Calculated properties

Ba1 H1 N1 Sr1 [P63mc] | HSE06+BSE | binding energy of the lowest direct exciton 0.412 eV | energy of the lowest bright exciton 2.214 eV
C8H6IN [P-1] | HSE06+BSE | binding energy of the lowest direct exciton 1.298 eV | energy of the lowest bright exciton 2.892 eV | refractive index at 589 nm with excitons 1.960
Na2SeO4 [I-42m], on the lattice of Na2TeO4 | HSE06+BSE | binding energy of the lowest direct exciton 3.112 eV | energy of the lowest bright exciton 4.220 eV | refractive index at 589 nm with excitons 1.560 [experimental value: unstrained Na2SeO4 (Fddd): refractive index = 1.534 (powder, at 589 nm, greatest principal value, grain immersion)]
Al1 B1 N2 [Pmn21], -1.5% equibiaxial strain in (001) | HSE06+BSE | binding energy of the lowest direct exciton 0.383 eV | refractive index at 589 nm with excitons 2.186
M'-yttrium tantalate, applied [010]–[001] shear of +3.6% | HSE06+BSE | binding energy of the lowest direct exciton 1.083 eV | energy of the lowest bright exciton 5.478 eV | refractive index at 589 nm with excitons 2.184
ferroelectric LiTaO3 [R3c], +1% uniaxial strain along [1-100] | HSE06+BSE | binding energy of the lowest direct exciton 0.530 eV | refractive index at 589 nm with excitons 2.294 [experimental value: unstrained LiTaO3 (R3c): refractive index = 2.18 (single crystal, at 633 nm, listed as n0)]
CaGeC2O6 [R-3] | HSE06+BSE | binding energy of the lowest direct exciton 0.985 eV | energy of the lowest bright exciton 4.130 eV | onset of strong absorption (10 per μm) 3.913 eV | reflectance at 589 nm 12.27 % | refractive index at 589 nm 2.078
SrZn2F6 [C2/m], +2.4% biaxial strain in the (001) plane | HSE06+BSE | binding energy of the lowest direct exciton 1.921 eV | energy of the lowest bright exciton 5.518 eV | refractive index at 589 nm with excitons 1.524
sinoite (disilicon dinitride oxide), uniaxially strained by -1.5% along [001], zero transverse strain | HSE06+BSE | binding energy of the lowest direct exciton 0.520 eV | refractive index at 589 nm with excitons 1.870 [experimental value: unstrained Si2N2O (Cmc21): refractive index = 1.74 (at 589 nm, least principal value)]
Pb2ZnWO6 [I4/m] | HSE06+BSE | binding energy of the lowest direct exciton 0.400 eV | reflectance at 589 nm 20.80 % | refractive index at 589 nm 2.677
C1 La1 N2 O2 Y1 [P3m1] | G0W0+BSE (remark: doubtful) | binding energy of the lowest direct exciton 0.743 eV | refractive index at 589 nm with excitons 2.084
alpha-carbon tetrafluoride | HSE06+BSE | binding energy of the lowest direct exciton 3.401 eV | energy of the lowest bright exciton 9.605 eV | refractive index at 589 nm with excitons 1.340